Computed values

We ran r²SCAN on CsCl-type RuAl and found that its states at the Fermi level is 0.77 per eV per atom.
We ran r²SCAN on Mg6Zn6In (Immm) and found that its field gradient Vzz (In) is 12.5 ×10²¹ V/m², its field gradient's asymmetry (In) is 0.09, its quadrupole coupling size (In) is 233 MHz and its highest NQR line (In) is 38.8 MHz.
We ran r²SCAN on Zr3Al5 (Cmcm) and found that its reflectance (450 nm) is 50 %, its reflectance (550 nm) is 48 %, its reflectance (633 nm) is 48 % and its reflectance (650 nm) is 49 %.
We ran r²SCAN+U on CuNbO3 (C2/m) and found that its volume is 13.8 Å³/atom. When it is measured, the volume is 13.54 Å³/atom (diffraction).
We ran r²SCAN on Sr2Pt4ZnGa3 (P-4m2) and found that its electrons per atom (filled shells, Pt 5d) is 9.2, its band centre from the Fermi level (filled shells, Pt 5d) is -3.48 eV, its electrons per atom (filled shells, Zn 3d) is 10, its band centre from the Fermi level (filled shells, Zn 3d) is -7.39 eV, its electrons per atom (filled shells, Ga 4s) is 1.4 and its band centre from the Fermi level (filled shells, Ga 4s) is -6.83 eV.
When BiSb7 (Pm) is calculated with r²SCAN+rVV10, the elastic constant (C11) is 111 GPa, the elastic constant (C12) is 7.3 GPa, the elastic constant (C13) is 8.9 GPa, the elastic constant (C22) is 95.6 GPa, the elastic constant (C23) is 44.4 GPa and the elastic constant (C33) is 54.9 GPa.
When the (101) surface of Sr5CaZn4 (P4/mmm) (11.3 Å film) is calculated with r²SCAN+D3(BJ)-ATM, the work function is 3.02 eV.
We ran r²SCAN+rVV10 on amorphous As30Ge15Sb13Te42 (remark: a learned potential made the glass) and found that its density is 5.397 g/cm³, its Young's modulus is 22.624 GPa, its mean coordination is 2.787, its mean bond length is 2.659 Å and its formation energy is 0.068 eV/atom.